DFT results

## monoclinic GdIn3S6 [P21/m, monoclinic], 155Gd Mössbauer effect
r²SCAN results
gadolinium isomer shift δIS (rel. to source in SmPd3 matrix): 0.58 mm/s
electric quadrupole interaction parameter eQV_zz for gadolinium: 2.31 mm/s
principal EFG component Vzz at the Gd site: 5.26 ×10²¹ V/m²
gadolinium electric field gradient (EFG) asymmetry parameter: 0.67

## rhombohedral MgVN2 [R-3m, rhombohedral], (10-10) slab, 5.0 Å film
r²SCAN results
surface energy γ: 2.25 J/m^2

## 1T-PtS2, Li in an interstitial position
HSE results
donor level (1+/0) above Ev: 1.20 eV
donor level (1+/0) below Ec: 0.02 eV

## trigonal CsZnSbCl6 [P312, trigonal]
v2-sregTM results
theoretical direct gap Eg,dir: 3.575 eV

## rhombohedral Y2H4Se [R-3m, rhombohedral]
r²SCAN results
effective mass of electrons: 0.58 m_0

## monoclinic LiCaMgSiN3 [C2/m, monoclinic], holes in the valence band
HSE06 + spin-orbit coupling results
maximum PF/τ at 300 K: 7.2 ×10¹⁰ W/(m K² s)
maximum PF/τ at 600 K: 20 ×10¹⁰ W/(m K² s)
maximum PF/τ at 900 K: 31 ×10¹⁰ W/(m K² s)

## LaCoPO [P4/nmm]
r²SCAN results
net spin moment: 0.14 μB/atom
expt.: saturation moment per atom = 0.075 μB (1111-type tetragonal, powder, 5 K, SQUID dc magnetization)

## La2HfO5 [Cmcm]
r²SCAN results
average partial charge on lanthanum by Bader partitioning: 2.12 e
average partial charge on hafnium by Bader partitioning: 2.70 e
average partial charge on oxygen by Bader partitioning: -1.39 e

## tetragonal Al2AsP [I-42d, tetragonal], holes in the valence band
r²SCAN + spin-orbit coupling results
Seebeck coefficient at 900 K and a carrier concentration of 1e+18 cm⁻³: 720 μV K⁻¹
Seebeck coefficient at 900 K and a carrier concentration of 1e+19 cm⁻³: 522 μV K⁻¹
Seebeck coefficient at 900 K and a carrier concentration of 1e+20 cm⁻³: 328 μV K⁻¹
Seebeck coefficient at 900 K and a carrier concentration of 1e+21 cm⁻³: 152 μV K⁻¹

## rock-salt HfC
B3LYP results
elastic constant C33: 489 GPa
elastic constant C44: 192 GPa
elastic constant C66: 192 GPa
expt.: C44 = 180 GPa (B1 NaCl, 298 K)

## SrBi2O6 [P-31m], holes
r²SCAN + spin-orbit coupling results
remark: The holes are so heavy that they may hop rather than move in bands, which the calculation assumes
maximum PF/τ at 300 K: 16 ×10¹⁰ W/(m K² s)
maximum PF/τ at 600 K: 20 ×10¹⁰ W/(m K² s)
maximum PF/τ at 900 K: 21 ×10¹⁰ W/(m K² s)

## orthorhombic perovskite LaScO3, N-on-O substitution, site 8d at 0.2 0.55 0.7
HSE results
triple donor level (3+/2+) above Ev: 1.12 eV
triple donor level (3+/2+) below Ec: 4.73 eV
acceptor level (0/1-) above Ev: 2.12 eV
acceptor level (0/1-) below Ec: 3.72 eV

## monoclinic La3MgC4 [C2/m, monoclinic]
r²SCAN results
elastic stiffness C44: 41.8 GPa
elastic stiffness C66: 38.7 GPa

## tetragonal NiAg2In [I4/mmm, tetragonal], on the lattice of AuAg2In
PBEsol+DMFT results
largest screened d-shell local moment in the paramagnetic phase: 0.331 μ_B
maximum short-time (τ = 0) d-shell moment: 0.988 μ_B
mass enhancement factor: 1.811

## orthorhombic CoSbTe [Pmn21, orthorhombic]
HSE results
theoretical bandgap energy: 0.00 eV

## tetragonal C8H24Ge4MnN2S10 [I-4, tetragonal]
r²SCAN+rVV10 results
m*_DOS (electrons): 2.8 m_0
Nc at 300 K: 1.1e+20 cm^-3
separation between the lowest conduction band and the next one of the same spin: 0.09 eV
mh*: 14 m_0
density of states effective mass of holes: 5.5 m_0
300 K effective density of valence-band states NV: 3.2e+20 cm^-3

## HfO2 [Pca21], interstitial Cu
r²SCAN with HSE06 band edges results
remark: further charges may be stable
zero-phonon line for electron capture in charge state +2: 4.12 eV
dFC (electron capture, initial charge state +2): 1.19 eV
emission peak energy for radiative electron capture in charge state +2: 2.94 eV
PL FWHM (300 K, electron capture, initial charge +2): 0.71 eV

## cubic K4GeSe4 [P-43n, cubic], Sb-on-Ge substitution, site 6c at 0.25 0.5 0
r²SCAN+rVV10 with HSE06 band edges results
PL FWHM (300 K, electron capture, initial charge +1): 0.47 eV

## monoclinic YAgSnS3 [C2/m, monoclinic]
r²SCAN results
formation energy relative to the convex hull: 83 meV/atom
atomization energy per atom: 4.31 eV/atom
D_calc: 5.03 g/cm^3
formation enthalpy with spin-orbit coupling: -1.120 eV/atom

## monoclinic ZnInGaTe2Se2 [C2, monoclinic]
r²SCAN + spin-orbit coupling results
thermopower S (undoped, best-conducting direction, 600 K): -86 μV K⁻¹
thermopower S (undoped, best-conducting direction, 900 K): -133 μV K⁻¹
thermopower S at 600 K (undoped, direction of second-highest electrical conductivity): -625 μV K⁻¹
thermopower S at 900 K (undoped, direction of second-highest electrical conductivity): -444 μV K⁻¹
600 K undoped thermopower along the axis of third-highest σ: -855 μV K⁻¹
900 K undoped thermopower along the axis of third-highest σ: -621 μV K⁻¹

## tetragonal Mg3WRh4 [P4/mmm, tetragonal]
r²SCAN results
mean Bader atomic volume of magnesium: 5.0 Å3
mean Bader atomic volume of tungsten: 14.4 Å3
mean Bader atomic volume of rhodium: 21.9 Å3

## ScCu4ZnAl2 [P4/mmm]
r²SCAN results
shortest Cu–Al bond length: 2.55 Å
shortest Cu–Zn bond length: 2.55 Å
shortest Sc–Cu bond length: 2.70 Å

## rhombohedral Bi2RuAlO6 [R-3, rhombohedral]
GGA-PBEsol results
net spin moment: 0.10 μB/atom

## cubic YRuIrSn [F-43m, cubic]
GGA-PBEsol results
volume: 17.5 Å^3/atom

## Mg3NiPd2 [P4/mmm]
r²SCAN results
plasma frequency: 6.38 eV
rms Fermi velocity ⟨v_F²⟩^(1/2): 8.00 ×10⁵ m/s
product of resistivity and mean free path: 10.5 ×10⁻¹⁶ Ω m²
lowest Drude plasma frequency: 5.86 eV
highest plasma frequency ωp in any direction: 7.29 eV
ρλ product along the best axis: 8.56 ×10⁻¹⁶ Ω m²

## tetragonal Zr2CrSi2 [P4/mbm, tetragonal]
r²SCAN results
highest spin moment in any atom-centred sphere: 2.83 μ_B
energy of the lowest competing magnetic order relative to the lowest altermagnetic order: -71 meV per magnetic atom

## tetragonal BaMg6Zn2 [P4/mmm, tetragonal]
r²SCAN results
plasma frequency: 5.42 eV
rms Fermi velocity ⟨v_F²⟩^(1/2): 7.58 ×10⁵ m/s
product of resistivity and mean free path: 13.3 ×10⁻¹⁶ Ω m²
lowest Drude plasma frequency: 4.68 eV
highest plasma frequency ωp in any direction: 5.75 eV
ρλ product along the best axis: 11.5 ×10⁻¹⁶ Ω m²

## monoclinic V2WO8 [Cm, monoclinic], Mo-on-vanadium substitution, site 2a at 0.38 0 0.21
HSE results
remark: further charges may be stable
donor level (1+/0) above Ev: 2.40 eV
donor level (1+/0) below Ec: 0.26 eV

## monoclinic KAgPu2Cl8 [P2/m, monoclinic]
r²SCAN+rVV10 results
m*_DOS (electrons): 19 m_0
Nc at 300 K: 2e+21 cm^-3
separation between the lowest conduction band and the next one of the same spin: 0.15 eV
density of states effective mass of holes: 32 m_0
300 K effective density of valence-band states NV: 4.5e+21 cm^-3
energy offset ΔE to the next same-spin valence band: 0.09 eV

## TlScP2S7 [C2]
r²SCAN+rVV10 results
D_calc: 3.37 g/cm^3

## rhombohedral Mg2CrV3O8 [R-3, rhombohedral]
HSE results
theoretical bandgap energy: 2.77 eV

## Sr4Bi3 [I-43d]
r²SCAN results
net spin moment: 0.00 μB/atom